Li$_{4}$BaP$_{2}$ (R$\bar{3}$m) by PET-OMAD-S (machine-learned potential) -> shear modulus (VRH average) 30.41 GPa, VRH-averaged elastic modulus E 72.60 GPa, c$_{11}$ 87.01 GPa, c$_{12}$ 18.89 GPa, c$_{13}$ 12.93 GPa, c$_{33}$ 92.17 GPa
BaSr$_{2}$In$_{9}$ (R$\bar{3}$m) by r²SCAN -> average atomic basin volume of barium from Bader analysis 30.6 Å³, average atomic basin volume of strontium from Bader analysis 22.4 Å³, average atomic basin volume of indium from Bader analysis 30.7 Å³
CuAg$_{2}$VTe$_{4}$ (P$\bar{4}$2m) by LDA -> E$_{form}$ -0.14 eV/atom
Re8CuAl5 (P4mm) by r²SCAN -> shear modulus of elasticity 144 GPa, Young's modulus 364 GPa
Na$_{2}$Au$_{2}$P$_{2}$S$_{6}$ (C2) by r²SCAN -> E$_{form}$ -0.59 eV/atom
HfTiN$_{2}$S (I4mm), +1% (001) biaxial strain by HSE06 (remark: without LO-TO splitting) -> maximum zone-center phonon frequency (no LO-TO splitting) 669 cm-1
Ta$_{10}$Sb$_{5}$As$_{2}$I (Pm) by r2SCAN+rVV10 -> mean atomic volume 20.2 A^3/atom
AlZr12Sn2RuO32 (Fmm2) by r²SCAN -> mass density 6.11 g/cc, energy relative to competing phases 60 meV per atom, cohesive energy of the solid 6.89 eV/atom
CsCuZrSe$_{2}$S (Cmcm), elements: metals by r²SCAN -> lowest antisite pair formation energy 1.96 eV
Pt$_{4}$AgAu$_{4}$ (I4/mmm) by r²SCAN -> number of 5d electrons per platinum atom in filled states 9.1, centroid of the occupied Pt 5d PDOS (E$_{F}$ = 0) -2.69 eV, number of 4d electrons per silver atom in filled states 9.8, centroid of the occupied Ag 4d PDOS (E$_{F}$ = 0) -4.32 eV, number of 5d electrons per gold atom in filled states 9.7, centroid of the occupied Au 5d PDOS (E$_{F}$ = 0) -4.21 eV
B$_{3}$N$_{3}$I$_{2}$ (C2) by HSE06 -> calculated minimum vertical gap between the valence and conduction bands 1.91 eV
Sr3ZnTcO6 (R-3c) by r²SCAN -> mass density 5.74 g/cc, energy relative to competing phases 33 meV per atom, cohesive energy of the solid 5.22 eV/atom
ordered PtS$_{0.5}$Se$_{0.75}$Te$_{0.75}$ (P1), neutral Te$_{Pt}$ defect (next to 2 S and 4 Te), 24-atom supercell by r²SCAN -> DOS within ~0.4 eV of E$_{F}$ 0.277 states/eV per atom
Ag$_{2}$ZnSnTe$_{3}$S (Cm), conduction electrons by r2SCAN + SOC (remark: The undoped crystal's own electrons and holes change the coefficient by 10 μV/K or more up to 10¹⁸ per cm³ at 300 K, up to 10¹⁹ at 600 K and up to 10²⁰ at 900 K, and the second set's often at heavier doping and lower temperature too. Those values hang on the gap, and on giving electrons and holes the same relaxation time. r2SCAN usually makes a gap too narrow. HSE06 gives these bands a gap of 0.39 eV) -> peak thermoelectric power factor per relaxation time at 300 K for a thermopower magnitude of 100 μV/K or more 2.8 ×10¹⁰ W/(m K² s), peak thermoelectric power factor per relaxation time at 600 K for a thermopower magnitude of 100 μV/K or more 12 ×10¹⁰ W/(m K² s)
ordered Cd$_{0.25}$Zn$_{0.75}$S (P$\bar{4}$3m), Al$_{Zn}$ defect, at the defect's most favorable μ limit by r2SCAN with HSE06 band edges -> ΔH$_{f}$ (E$_{F}$ = E$_{VBM}$ + E$_{g}$/2) -0.35 eV
PtSn$_{3}$S$_{8}$ (R$\bar{3}$m) by r2SCAN and r2SCAN+rVV10 -> clamped-ion dielectric permittivity ε(∞) 7.09, lattice contribution to the permittivity ε$_{latt}$ 4.96, refr. index 2.66, birefringence Δn 0.680, below-gap reflectance 0.206, electronic dipole polarizability 43.2 Å³ per formula unit
olivine iron thiogermanate by r²SCAN -> elastic stiffness C11 110 GPa, elastic stiffness C12 42.3 GPa, elastic stiffness C13 43.4 GPa, elastic stiffness C22 114 GPa, elastic stiffness C23 36.2 GPa, elastic stiffness C33 136 GPa
TlCoNpS$_{3}$ (Cmcm) by r²SCAN -> m$_{h}$* along c 2.1 m0, hole effective mass along [100] 3.8 m0
KNaAuP (P21/m) by r2SCAN+rVV10 -> number of 3p electrons per potassium atom in filled states 6.0, potassium 3p band centre (filled states only, valence band top at zero) -14.47 eV, number of 5d electrons per gold atom in filled states 9.7, gold 5d band centre (filled states only, valence band top at zero) -4.13 eV, number of 3p electrons per phosphorus atom in filled states 4.4, phosphorus 3p band centre (filled states only, valence band top at zero) -1.81 eV
Cs2Sc2PaS6 (C2/m) by r2SCAN+rVV10 shifted to the HSE06 gap -> calculated absorption onset energy minus bandgap 0.02 eV, optical absorption edge at 10 μm⁻¹ (direct transitions only) 1.98 eV, direct absorption coefficient at 589 nm 2.6 per μm, ideal solar cell efficiency η (thickness L = 0.5 μm, direct absorption) 25.8 %
VCrP$_{4}$ (Cm) by r²SCAN -> max. atomic-sphere spin moment m$_{s}$ 0.63 Bohr magnetons
Na4Ga3Ge3O12I (P-43n) by r²SCAN -> incompressibility 58 GPa
Mg$_{2}$Rh$_{5}$GeB$_{2}$ (P4/mbm) by r²SCAN -> Ge NQCC (absolute value) 47.5 MHz, maximum germanium nuclear quadrupole resonance (NQR) frequency 7.92 MHz, electric field gradient V$_{zz}$ at B 0.20 ×10²¹ V/m², EFG asymmetry parameter η at the B site 0.46, B NQCC (absolute value) 0.192 MHz, maximum boron nuclear quadrupole resonance (NQR) frequency 0.099 MHz
LaNiAsO$_{6}$ (P$\bar{6}$c2) by r²SCAN -> incompressibility 167 GPa
rock-salt CsF (Fm-3m) by GGA-PBEsol -> unit cell dimension a 5.956 angstrom [experiment: a = 6.008 Å (diffraction)]
tetragonal YSi$_{2}$(001) on GaO$_{2}$H(100) by r2SCAN+rVV10 with HSE06 band edges (remark: this method failed a lab check: a barrier's change between two metals on one substrate) -> n-type Schottky barrier 0.56 eV, p-type Schottky barrier 4.96 eV
cesium orthoborate (Cs$_{3}$BO$_{3}$) (Pbam) by r2SCAN shifted to the HSE06 gap -> refractive index n$_{a}$ at 589 nm 1.74, refractive index along the b axis at 589 nm 1.75, index of refraction for c-polarized light (589 nm) 1.76
Pb7Ti3O7I12 (P-3) by r²SCAN -> mean atomic volume 34.1 A^3/atom
ordered Hf$_{0.5}$Zr$_{4.5}$In (P4/mmm) by r²SCAN -> interband part of Im ε(ω) at a photon energy of 0.5 eV 87, interband part of Im ε(ω) at a photon energy of 0.75 eV 72, interband part of Im ε(ω) at a photon energy of 1 eV 52, interband part of Im ε(ω) at a photon energy of 1.25 eV 45, interband part of Im ε(ω) at a photon energy of 1.5 eV 30, interband part of Im ε(ω) at a photon energy of 2 eV 21
UHfS$_{4}$ (Imma) by HSE06 -> calculated VBM–CBM gap 1.59 eV
Rb$_{3}$AuSn$_{4}$(100) surface (Pmmn), 7.1 Å thick film by HSE06 -> calculated smallest valence-to-conduction band gap at the same k-point 1.345 eV
CaBi$_{4}$O$_{9}$ (P2/c) by HSE06 -> E$_{form}$ -1.21 eV/atom